Calculated properties

Compound & Space group & Functional & Bulk modulus [GPa] & expt. \\
\hline
Ti3Pd7 & C2/m & PBEsol & 199 & - \\
Pd4Te & Fdd2 & r2SCAN & 136 & - \\
Cr2PdPt6 & C2/m & r2SCAN & 225 & - \\
Mg3Pd3Zn2 & Immm & r2SCAN & 102 & - \\
Li2Si3GeAs6 & P1 & PBEsol & 52 & - \\
AlBa2OSr & P4/mmm & PBEsol & 38 & - \\
PbSc4Te3 & Pm-3m & MACE-MPA-0 (machine-learned potential) & 58 & - \\
S5Sc7Sn & Cmcm & r2SCAN & 97 & - \\
Ca4Zn3 & R-3m & r2SCAN & 29 & - \\
BiCoO(AsO4) & P-1 & r²SCAN+U & 69 & - \\
CaTiPd6 & P4/mmm & r2SCAN & 138 & - \\
In2La4O & I4/mmm & HSE06 & 57 & - \\
SbTe3Y4 & Cmmm & r²SCAN+rVV10 & 66 & - \\
europium thioaluminate & Cccm & r2SCAN & 41 & - \\
C4TaTi4 & I4/m & r2SCAN & 227 & - \\
delafossite CoPdO2 & R-3m & HSE06, Reuss's bound, as under hydrostatic pressure & 225 & bulk modulus 224 GPa (3-layer polytype, powder, high-pressure XRD to 10 GPa) \\
AgNi6S8 & R-3 & r2SCAN & 59 & - \\
Ba2F10Mg2Mn & C2/m & r²SCAN+U & 72 & - \\
ScZr2Zn3 & P4/mmm & r2SCAN & 102 & - \\
C5H5ClCuN3O2 & P21/c & r²SCAN+rVV10 & 20 & - \\
Rh2W & Cmcm & PBEsol & 319 & - \\
Ba3Cd2Sb2F4 & I4/mmm & r²SCAN+rVV10 & 49 & - \\
Al2CrLa3O9 & P-3m1 & r²SCAN+U & 209 & - \\
Sr3Au3Al2 & Cmcm & r2SCAN & 44 & - \\